First-principles data

- Hf4CuInC2 (P-6m2): r2SCAN interband ε2 (3 eV) 12, interband ε2 (5 eV) 9.4
- amorphous La31Te69 oxide: r²SCAN+rVV10 (remark: a learned potential made the glass) density 5.63 g/cm³
- P63mc PbI2(0001) [4H polytype] on P41212 TeO2(100): r²SCAN+rVV10 with HSE06 band edges valence offset (film less substrate) -0.0896 eV, conduction offset (film less substrate) -2.02 eV
- wurtzite zinc oxide (P6_3mc, hexagonal), based on the r2SCAN crystal structure: r²SCANh calculated least direct gap 2.14 eV [measured: band gap 3.3 eV (hexagonal)]
- BaP3 (C2/m, monoclinic): r2SCAN nearest neighbours (P–P) 2.18 Å, nearest neighbours (Ba–P) 3.21 Å
- C4H8N2O3 (P2_1, monoclinic), under an applied pressure of 2 GPa: r²SCAN+D3(BJ) volume 7 Å³ per atom [measured: C4H8N2O3 (P21) at ambient pressure: volume 8.03 Å³/atom (90 K, diffraction)]
- fluorite ceria, interstitial Cr (Cr_i): DD-RSH-CAM emission width at 300 K (electron capture at charge +4) 0.76 eV
- LaTh3C2N2 (R-3m, rhombohedral): r2SCAN energy of formation -1.1 eV per atom